Simulation summary

| compound | space group | lab value | theory | remark | result |
|---|---|---|---|---|---|
| Ag1 Ba3 Bi1 O6 | R-3c, No. 167 | - | r²SCAN | - | isochoric heat capacity (50 K) 79 J/(mol K); isochoric heat capacity (100 K) 146 J/(mol K); isochoric heat capacity (200 K) 214 J/(mol K); isochoric heat capacity (298 K) 242 J/(mol K); isochoric heat capacity (600 K) 265 J/(mol K); isochoric heat capacity (1000 K) 271 J/(mol K) |
| La2RhGe3 | Fmmm | - | r²SCAN | - | energy above hull 0.0 meV/atom; cohesive energy 5.12 eV/atom; states at Fermi level 0.27 per eV per atom; unenhanced Sommerfeld coefficient 3.78 mJ/(mol K²); density 7.23 g/cm³ |
| Al4 Zn5 | I4/mmm, No. 139 | - | r²SCAN | - | energy above hull 40 meV/atom; cohesive energy 2.37 eV/atom; states at Fermi level 0.28 per eV per atom; unenhanced Sommerfeld coefficient 6.03 mJ/(mol K²); density 5.29 g/cm³ |
| ScNiGe | Pnma | - | r2SCAN, harmonic, at constant volume | - | harmonic heat capacity at 298 K by r2SCAN 69.6 J/(mol K) |
| Rb3 Sb1 Se4 | Pnma, No. 62 | - | r2SCAN+rVV10, harmonic, at constant volume | - | harmonic heat capacity at 298 K by r2SCAN 193.6 J/(mol K) |
| amorphous Ge-S-Te-Se (31 at.% S, 29 at.% Te and 7 at.% Se, balance Ge) | - | - | r2SCAN+rVV10 | a learned potential made the glass | vibrational entropy at 300 K 4.62 k_B per atom; zero-point energy 31.4 meV/atom |
| Al2 Ba1 Se2 Te2 | Cccm, No. 66 | - | r2SCAN+rVV10 | - | isochoric heat capacity (50 K) 72.8 J/(mol K); isochoric heat capacity (100 K) 116.2 J/(mol K); isochoric heat capacity (200 K) 151.2 J/(mol K); isochoric heat capacity (298 K) 162.4 J/(mol K); isochoric heat capacity (600 K) 171.5 J/(mol K); isochoric heat capacity (1000 K) 173.6 J/(mol K) |
| Mg1 Rh1 Sr1 Zn1 | R3m, No. 160 | - | r²SCAN | - | energy above hull 83 meV/atom; cohesive energy 2.92 eV/atom; states at Fermi level 0.42 per eV per atom; unenhanced Sommerfeld coefficient 3.92 mJ/(mol K²); density 4.85 g/cm³ |
| AlGeO3 | P-31m | - | r²SCAN | - | isochoric heat capacity (50 K) 5.5 J/(mol K); isochoric heat capacity (100 K) 23.0 J/(mol K); isochoric heat capacity (200 K) 59.5 J/(mol K); isochoric heat capacity (298 K) 84.0 J/(mol K); isochoric heat capacity (600 K) 111.5 J/(mol K); isochoric heat capacity (1000 K) 119.5 J/(mol K) |
| Cu2 Sn3 Y2 | Cmcm, No. 63 | - | r²SCAN | - | energy above hull 46 meV/atom; cohesive energy 4.23 eV/atom; states at Fermi level 0.28 per eV per atom; unenhanced Sommerfeld coefficient 4.69 mJ/(mol K²); density 7.15 g/cm³; formation energy with spin-orbit coupling -0.539 eV/atom |
| Nb3 Rh1 S6 | P-1, No. 2 | - | r²SCAN | - | energy above hull 90 meV/atom; cohesive energy 5.35 eV/atom; states at Fermi level 0.25 per eV per atom; unenhanced Sommerfeld coefficient 5.9 mJ/(mol K²); density 5.33 g/cm³ |
| KTaO3 | Pm-3m | heat capacity = 100 J/(mol K) (powder, 303.15 K, differential scanning calorimetry) | PBEsol, harmonic, at constant volume | - | harmonic heat capacity at 298 K by PBEsol 101.0 J/(mol K) |